Computed values

According to r2SCAN meta-GGA, CaAu8Al4 (I4/mmm) has a real part of the dielectric function at 633 nm of -15 and an imaginary permittivity ε″ at 633 nm of 14.
According to r2SCAN meta-GGA, monoclinic Bi3Y6TeSe2 (No. 12) has a DOS within ~0.4 eV of E_F of 0.417 states/eV per atom.
At the r2SCAN meta-GGA level, orthorhombic RhNiSi (No. 62) shows an ε_2 at 0.5 eV excluding the intraband (Drude) term of 49, an ε_2 at 0.75 eV excluding the intraband (Drude) term of 45, an ε_2 at 1 eV excluding the intraband (Drude) term of 32, an ε_2 at 1.25 eV excluding the intraband (Drude) term of 22, an ε_2 at 1.5 eV excluding the intraband (Drude) term of 18 and an ε_2 at 2 eV excluding the intraband (Drude) term of 22.
According to r2SCAN with HSE06's shift, glassy ZnO-Ga2O3-Al2O3 (molar ratio 57.1:25.7:17.1) (remark: a learned potential made the glass) has a refractive index n at λ = 633 nm of 1.859.
According to r2SCAN+rVV10, P42/nmc HfO2(001), distorted by relaxation, on Im-3m Ta(100) (remark: this method missed its lab check) has an out-of-plane ε_∞ of the film of 4.53.
At the optB88-vdW level, tetragonal Al8Nb (No. 139) shows a DOS within ~0.2 eV of E_F of 0.576 states/eV per atom.
At the r2SCAN+rVV10 level, I41/amd Zr9S2(001) covered by Fm-3m Pt(111) shows an interface separation energy of 6.13 J m⁻², a shortest interfacial contact distance of 2.59 Å and a ΔΦ (Pt relative to Zr9S2) of 2.23 eV.
At the r2SCAN+rVV10 level, triclinic Ag2CuO4Se (No. 2) shows a maximum local magnetic moment of 0.58 μB, a J_s of 0.00 T and an energy advantage of parallel spin alignment over the best alternative arrangement of -52 meV per magnetic atom.
According to r2SCAN meta-GGA, orthorhombic IrSnO4 (No. 65) has a D(E_F) of 0.14 per eV per atom.
At the r2SCAN meta-GGA level, SrAu2Sn (P63/mmc) shows a minimum gold–tin bond distance d_min of 2.84 Å and a minimum strontium–gold bond distance d_min of 3.27 Å.
According to DFT (PBEsol), VSi2 (Fddd) (-1% biaxial strain in the (100) plane) has a minimum optical phonon frequency ω_min at the Γ point (imaginary modes negative) of 200.7 1/cm.
Experiment gives MnSrO3 (4H hexagonal perovskite, P63/mmc) a band gap of 2.5 eV (film, UV-Vis transmission). According to HSE06 hybrid DFT, 6H-MnSrO3 has a computed direct band gap of 3.10 eV, a ρ_calc of 5.62 g/cm3 and a formation energy with respect to competing phases of 11 meV atom⁻¹.
According to PET-OMat-S (machine-learned potential), Ag2SiSTe2 (Cmc21) has a bulk modulus B of 40 GPa.
Experimentally, W2CuYbO8 (P2/c) has a volume of 12.07 Å³/atom (diffraction). According to r2SCAN meta-GGA, monoclinic W2CuYbO8 (No. 13) has a V/N of 12 A^3/atom.
At the r2SCAN meta-GGA level, tetragonal Zn2PdTa (No. 123) shows a magnitude of C_Q(Pd) of 43.2 MHz, a highest NQR transition frequency for Pd of 13.0 MHz, a zinc electric field gradient (V_zz) of -2.48 ×10²¹ V/m², an EFG asymmetry (Zn) of 0.00, a magnitude of C_Q(Zn) of 7.32 MHz and a highest NQR transition frequency for Zn of 2.20 MHz.
According to r2SCAN+rVV10, rhombohedral HfTl3Sb3Se8 (No. 166) has a mean Bader atomic volume of thallium of 30.7 Å3, a mean Bader atomic volume of hafnium of 13.8 Å3, a mean Bader atomic volume of antimony of 21.9 Å3 and a mean Bader atomic volume of selenium of 32.0 Å3.
According to r2SCAN meta-GGA, tetragonal CuPdScSi2 (No. 119) has a bulk modulus B of 141 GPa.
According to r2SCAN+U, rhombohedral ScNi2BiO6 (No. 146) has an E_form of -1.8 eV/atom.
According to r2SCAN+rVV10, trigonal Tb2CBrCl (No. 156) (remark: 4f levels left out) has an energy above the convex hull of 1 meV atom⁻¹ and a ρ_calc of 6.46 g/cm3.
At the r2SCAN+U+rVV10 level, CoCl2·H2O (Pna21) (remark: has imaginary modes) shows a most imaginary phonon frequency of -23 1/cm, a phonon cutoff frequency of 3650 1/cm and a highest LO phonon frequency at Γ of 3650 1/cm.
At the r2SCAN+SOC level, a neutral vacancy on the sulfur sublattice (VS) (site 2 of 2) in rhombohedral Y8CSe3S4 (No. 166) (32 atoms per supercell, pure elements as reference) (remark: doubtful: it includes the strain energy of another functional's geometry) shows a formation enthalpy of 4.8 eV.
At the r2SCAN meta-GGA level, tetragonal Zn5Cu4Ta (No. 123) (remark: metallic, and in good metals electrons carry most of the heat) shows a bulk modulus divided by modulus of rigidity of 2.35, a speed of longitudinal sound waves of 4.82 km/s, a shear-wave speed c_s of 2.51 km/s, an average sound speed v_avg of 2.81 km/s, a Θ_D of 355 K and a κ_min of 0.99 W m⁻¹ K⁻¹.
At the HSE06 with spin–orbit coupling level, holes in rock-salt RbH (No. 225) shows a peak τ-scaled power factor σS²/τ at 300 K of 21 ×10¹⁰ W/(m K² s), a peak τ-scaled power factor σS²/τ at 600 K of 56 ×10¹⁰ W/(m K² s) and a peak τ-scaled power factor σS²/τ at 900 K of 83 ×10¹⁰ W/(m K² s).
At the r2SCAN with HSE06 band edges level, an oxygen interstitial (O_i) in monoclinic Y2SiO5 (No. 14) (at the chemical potential limit most favorable to the defect) (remark: further charges may be stable) shows an energy of defect formation with the Fermi level at the gap centre of 1.72 eV.